First-principles data

With r²SCAN, we obtain for Rb2ZnSnO4 (Pca21) a volume of 17.9 Å³ per atom.
With r²SCAN, we obtain for trigonal NZnZr (P3m1) a volume of 14.7 Å³ per atom.
Calculations on BaGaTaO5 (C2/c) with SevenNet-l3i5 (machine-learned potential) yield a volume of 15.0 Å³ per atom.
Calculations on tetragonal Ba$_{5}$I$_{4}$In (I4/m) with r²SCAN+rVV10 yield a volume of 43.8 Å³ per atom.
With r²SCAN, we obtain for trigonal Mg$_{6}$PtRh$_{2}$ (P-3m1) a volume of 16.6 Å³ per atom.
With rVV10, we obtain for trigonal MoS$_{2}$Te$_{2}$Zr (P3m1) a volume of 24.5 Å³ per atom.
With r²SCAN, we obtain for tetragonal Y$_{3}$Zn$_{2}$ (P4/mbm) a volume of 25.3 Å³ per atom.
Calculations on tetragonal ordered Cs$_{1.5}$Rb$_{0.5}$S (P-4m2) with SevenNet-l3i5 (machine-learned potential) yield a volume of 45.5 Å³ per atom.
Calculations on hexagonal Br$_{3}$RbZr (P6$_{3}$/mmc) with r²SCAN yield a volume of 31.8 Å³ per atom.
Calculations on monoclinic Al$_{14}$Ca$_{13}$ (C2/m) with r²SCAN yield a volume of 25.8 Å³ per atom.
With r²SCAN, we obtain for NiPtAg2O4 (P2/m) (+3% uniaxial strain along [010]) a volume of 13.0 Å³ per atom.
Calculations on orthorhombic BBeNiY (Cmcm) with r²SCAN yield a volume of 12.7 Å³ per atom.
Calculations on MgHf2Pt4Zn (R-3m) (+1.2% uniaxial strain along [0001]) with MACE-MPA-0 (machine-learned potential) yield a volume of 17.0 Å³ per atom.
Calculations on Ba2YZrO6 (C2/m) (+0.75% biaxial strain in the (010) plane) with r²SCAN yield a volume of 16.0 Å³ per atom.
Calculations on tetragonal Au$_{3}$Ni (I4/mmm) with MACE-MPA-0 (machine-learned potential) yield a volume of 16.3 Å³ per atom.
Calculations on Rh3IrAl4 (P4/mmm) (at 5 GPa) with TM yield a volume of 12.9 Å³ per atom.
As measured, unstrained Cl3NY2 (C2/m) has a volume of 21.86 Å³/atom (diffraction). Calculations on β-Cl$_{3}$NY$_{2}$ ([010] axis strained uniaxially by +2.4%) with r²SCAN yield a volume of 23.1 Å³ per atom.
With r²SCAN, we obtain for triclinic KNiPaS$_{4}$ (P-1) a volume of 24.5 Å³ per atom.
With r²SCAN, we obtain for rhombohedral La$_{2}$O$_{5}$Sr$_{2}$ (R-3m) a volume of 17.0 Å³ per atom.
With r²SCAN, we obtain for tetragonal Cd$_{3}$O$_{5}$Si (P4/nmm) a volume of 12.9 Å³ per atom.
With PET-OMat-S (machine-learned potential), we obtain for monoclinic IrRhSi$_{2}$ (P2$_{1}$/m) ((1+1) SL) a volume of 14.2 Å³ per atom.
With r²SCAN+rVV10, we obtain for monoclinic OsRhS$_{5}$Y (C2/m) a volume of 17.4 Å³ per atom.
With r²SCAN, we obtain for monoclinic As$_{2}$Au$_{2}$Ba (P2$_{1}$/m) a volume of 23.2 Å³ per atom.
Calculations on ScZrP2 (I41/amd) with GGA-PBEsol yield a volume of 17.9 Å³ per atom.
With PET-MAD-S 1.6 (machine-learned potential), we obtain for orthorhombic Al$_{4}$Pt$_{2}$TiW (Pmm2) ((001) plane strained biaxially by -1%) a volume of 15.0 Å³ per atom.
Experiment gives Ba2PbO4 (I4/mmm) a volume of 17.44 Å³/atom (diffraction). With DFT-LDA, we obtain for Ruddlesden-Popper Ba2PbO4 (I4/mmm) a volume of 17.0 Å³ per atom.
Calculations on tetragonal ordered CdS$_{0.4}$Se$_{0.6}$ (I-4m2) with r²SCAN+D3(BJ) yield a volume of 27.0 Å³ per atom.
Calculations on CsRb2UBr6 (P21/c) with r²SCAN+U yield a volume of 43.0 Å³ per atom.
Calculations on tetragonal MoRhTiV (P4mm) with r²SCAN yield a volume of 14.5 Å³ per atom.
Calculations on monoclinic LaO$_{6}$SbSr$_{2}$ (P2$_{1}$/c) with r²SCAN yield a volume of 15.1 Å³ per atom.
With r²SCAN+U+rVV10, we obtain for monoclinic AgBr$_{8}$V$_{2}$ (C2/m) a volume of 31.0 Å³ per atom.
As measured, Cu11Sb3 (Amm2) has a volume of 13.92 Å³/atom (diffraction). With r²SCAN, we obtain for Cu11Sb3 (Amm2) a volume of 14.0 Å³ per atom.